Computed values

crystal	symmetry	case	method	remark	result	measured
Ca2Cu4GeP3	P-4m2	-	r2SCAN meta-GGA	-	mean atoms-in-molecules (AIM) charge on Ca 1.42 e; mean atoms-in-molecules (AIM) charge on Cu 0.05 e; mean atoms-in-molecules (AIM) charge on Ge -0.09 e; mean atoms-in-molecules (AIM) charge on P -0.99 e	-
C16H10	P21/c	-	r²SCAN+rVV10	-	B/G 1.93; compressional wave velocity 3.68 km s⁻¹; transverse speed of sound 2.04 km s⁻¹; average sound velocity 2.27 km s⁻¹; Debye characteristic temperature 311 K; glass limit of κ$_{lat}$ 0.92 W/mK	-
MgSiN2	P3m1	-	PET-OMAD-S (machine-learned potential)	without LO-TO splitting	highest phonon wavenumber at q = 0 (without LO–TO splitting) 1029 cm-1	MgSiN2 (wurtzite-derived orthorhombic, Pna21): highest zone-centre phonon = 1026 cm⁻¹ (powder, Raman)
α-Na$_2$MoO$_4$	-	-	PET-MAD (a learned potential that was trained on r²SCAN), at its own relaxed structure and not DFT's	-	ΔE$_f$ -2.2 eV atom⁻¹	formation enthalpy = -364 kcal/mol, or -2.25 eV/atom (298 K)
HfCo	Cmcm, #63	-	r²SCAN + SOC	-	magnetic anisotropy energy density 1.40 MJ/m³; magnetocrystalline anisotropy energy 0.28 meV per magnetic atom	-
Pd$_5$CuZn$_2$	Pbam, #55	-	r2SCAN meta-GGA	-	D(E$_F$) 0.40 per eV per atom	-
Pb2CdNSb	P4/mmm	-	DFT (PBEsol)	-	atomic volume 23 Å³/atom	-
rhombohedral KPrTe$_2$(10-14) on top of cubic AlP(110)	-	-	r²SCAN+rVV10	-	work of separation (WoS) 0.39 J/m²; shortest nearest-neighbour distance across the interface 2.73 Å; interface dipole (ID) -0.53 eV	-
CaMn$_2$As$_2$	P-3m1, #164	-	HSE06 fit to orders, Monte Carlo	classical, and 352 K with the quantum factor	Néel temperature from HSE06 energy mapping 251 K	Néel temperature = 62 K (give or take 3, by heat capacity, on a single crystal)
MgAu2HF11	P21/c	-	r²SCAN+rVV10	-	magnitude of e²qQ/h at the H site 0.175 MHz; maximum hydrogen nuclear quadrupole resonance (NQR) frequency 0.132 MHz	-
monoclinic ZrO$_2$	P2$_1$/c, #14	O-site N, 4e Wyckoff site, (x, y, z) = (0.05, 0.76, 0.02)	HSE06 hybrid DFT	-	(+3/+2) level relative to the valence band maximum 0.55 eV; (+3/+2) level's depth below the conduction band minimum 4.65 eV; (+2/+1) level relative to the valence band maximum 1.38 eV; (+2/+1) level's depth below the conduction band minimum 3.83 eV; (+1/−1) level relative to the valence band maximum 1.63 eV; (+1/−1) level's depth below the conduction band minimum 3.57 eV	-
Cu$_2$Mn$_3$V(PO$_4$)$_6$	P1, #1	-	HSE06 hybrid DFT	-	theoretical minimum direct energy gap 2.41 eV	-
Ba2LaRh9	R-3m	-	r2SCAN meta-GGA	-	electric field gradient V$_{zz}$ at Ba -2.01 ×10²¹ V/m²; electric field gradient asymmetry η at the barium nucleus 0.00; magnitude of e²qQ/h at the Ba site 11.5 MHz; maximum barium nuclear quadrupole resonance (NQR) frequency 5.73 MHz; electric field gradient V$_{zz}$ at La 11.6 ×10²¹ V/m²; electric field gradient asymmetry η at the lanthanum nucleus 0.00	-
MgCd2O3	Cmc21	-	perturbation theory (r²SCAN)	-	high-frequency dielectric constant ε$_∞$ used in the AMSET calculation 4.3	-
Zn2HgBeS4	R3m, #160	-	r2SCAN meta-GGA	-	effective mass of electrons 0.20 mₑ	-
AgRh$_5$S$_8$	F-43m, #216	-	r2SCAN meta-GGA	-	mean atoms-in-molecules (AIM) charge on Ag 0.45 e; mean atoms-in-molecules (AIM) charge on Rh 0.59 e; mean atoms-in-molecules (AIM) charge on S -0.42 e	-